DFT results

| crystal | symmetry | case | observed | method | remark | result |
|---|---|---|---|---|---|---|
| YPSe3S | P-1, No. 2 | point defect v_S | - | r2SCAN+rVV10 with HSE06 band edges | further charges may be stable | 0–0 transition energy for electron capture starting from charge state +1 1.37 eV; Franck-Condon shift d_FC for capture of an electron by a center of charge +1 0.45 eV; free-to-bound emission peak (radiative electron capture, initial q = +1) 0.92 eV; 300 K emission peak width (FWHM) for capture of a CBM electron by the +1 charge state 0.39 eV |
| Sr5NbN5 | Pbcm, No. 57 | calculated at 600 K | - | r2SCAN meta-GGA | - | κ_L along a in a single 100 nm grain 1.3 W/m-K; lattice thermal conductivity along the b axis within a single 100 nm grain 1.3 W/m-K; lattice thermal conductivity κ_L of an individual 100 nm crystallite along the c axis 1.5 W/m-K |
| crystalline TiAlN2 on amorphous Al2O3 | - | - | - | r2SCAN with HSE06 band edges | a learned potential made the glass; doubtful | Schottky barrier Φ_p 5.285 eV |
| TiZrAg | I4mm | - | - | r2SCAN meta-GGA | - | cell volume per atom 19 Å³/atom |
| Ni4Be3Ga | Im-3m, No. 229 | - | - | DFT (PBEsol) | - | formation enthalpy -0.4 eV/atom |
| ScSi | Cmcm | - | - | r2SCAN meta-GGA | - | Si-site V_zz -2.64 ×10²¹ V/m²; quadrupole asymmetry parameter for silicon 0.67 |
| Co3Pt | Pmm2, No. 25 | - | - | r2SCAN meta-GGA | - | K_0 227 GPa |
| ScTaAl4 | F-43m, No. 216 | - | - | HSE06 hybrid DFT | doubtful: it includes the strain energy of another functional's geometry | formation enthalpy -0.4 eV/atom |
| Sr2SnO4 | Pbam | - | - | r2SCAN meta-GGA | - | vib. free energy (50 K) 55 meV/atom; vib. free energy (100 K) 53 meV/atom; vib. free energy (200 K) 42 meV/atom; vib. free energy (298 K) 23 meV/atom; vib. free energy (600 K) -74 meV/atom; vib. free energy (1000 K) -260 meV/atom |
| La3MgAg4 | P4/mmm, No. 123 | - | - | r2SCAN meta-GGA | - | ω_p 4.36 eV; rms band velocity at the Fermi level 4.84 ×10⁵ m/s; ρλ 13.3 ×10⁻¹⁶ Ω m²; min. plasma freq. 3.79 eV; highest plasma frequency ω_p in any direction 4.62 eV; resistivity–mean free path product along the best axis 11.7 ×10⁻¹⁶ Ω m² |
| tetragonal TiAl(101)/hexagonal V2AlC(0001) interface | - | - | - | r2SCAN+rVV10 | - | ideal work of separation (W_sep) 5.16 J/m^2; shortest interfacial contact distance 2.72 angstrom; ΔΦ (film relative to the substrate) -0.492 eV |
| Li2GeSTe2 | P3m1, No. 156 | - | - | M06-SX | - | average DOS within approximately ±0.2 eV of the Fermi level 0.278 states/eV per atom |
| HfZrFeCu | F-43m | - | - | r2SCAN meta-GGA | - | K_0 133 GPa |
| RbPbHgBr5 | C2/c, No. 15 | - | - | r2SCAN+rVV10 | - | Rb-site V_zz 3.58 ×10²¹ V/m²; quadrupole asymmetry parameter for rubidium 0.08; magnitude of the Rb quadrupole coupling constant 11.5 MHz; highest ν_NQR(Rb) 5.78 MHz; Pb-site V_zz -18.8 ×10²¹ V/m²; quadrupole asymmetry parameter for lead 0.04 |
| TaNb6Zn | Amm2 | - | - | r2SCAN meta-GGA | - | cell volume per atom 18 Å³/atom |
| Rb2FeBr4 | P-1 | - | - | r2SCAN+U+rVV10 | - | magnetic ordering temperature in the mean-field approximation 2.6 K; θ_CW -4.4 K; total magnon bandwidth W_mag 0.43 meV; spin-wave velocity v_sw (maximum) 0.38 km/s; velocity of the slowest spin waves 0.05 km/s |
| Ca3Al3Sn2TaO14 | P321, No. 150 | - | - | HSE06+BSE | - | binding energy of the first direct exciton 0.851 eV; lowest optically allowed excitonic transition energy 3.992 eV; refractive index at 589 nm including excitonic effects 1.920 |
| LuCuO3 | Pnma, No. 62 | - | - | r2SCAN shifted to the HSE06 gap | - | a-axis refractive index at 589 nm 3.46; RI at 589 nm (along b) 3.60; refractive index n_c at 589 nm 4.25 |
| LaCo2As2 | I4/mmm | - | - | DFT (PBEsol) | - | electronic mean free path λ at T = 300 K weighted by contribution to the current 5.7 nm; transport spin polarization P (majority minus minority) 41 % |
| Ce3PuO8 | Cmmm, No. 65 | - | - | r2SCAN shifted to the HSE06 gap | - | calculated excess of the optical onset over the energy gap 0.25 eV; E_onset (direct absorption, α = 10/μm) 3.12 eV; α_dir(589 nm) 0.00 per μm; ideal solar conversion efficiency of a 0.5 micron thick PV cell without phonon-assisted absorption 5.9 % |
| CsKPtP2 | Cmcm, No. 63 | - | - | r2SCAN+rVV10 | - | Cs-site V_zz -6.21 ×10²¹ V/m²; quadrupole asymmetry parameter for cesium 0.15; magnitude of the Cs quadrupole coupling constant 0.515 MHz; highest ν_NQR(Cs) 0.110 MHz; K-site V_zz -2.26 ×10²¹ V/m²; quadrupole asymmetry parameter for potassium 0.17 |
| sphalerite zinc telluride | - | v_Zn–P_Te center | - | HSE06 hybrid DFT | the host may rearrange around P_Te–v_Zn(+1); P_Te–v_Zn can rearrange into a lower defect | net spin moment at charge +1 0 μ_B |
| Pd3Au2In2 | C2/m | - | - | r2SCAN meta-GGA | - | average DOS within approximately ±0.2 eV of the Fermi level 0.297 states/eV per atom |
| La2PdGa12 | P4/nbm | - | volume = 19.34 Å³/atom (diffraction) | r2SCAN meta-GGA | - | cell volume per atom 20 Å³/atom |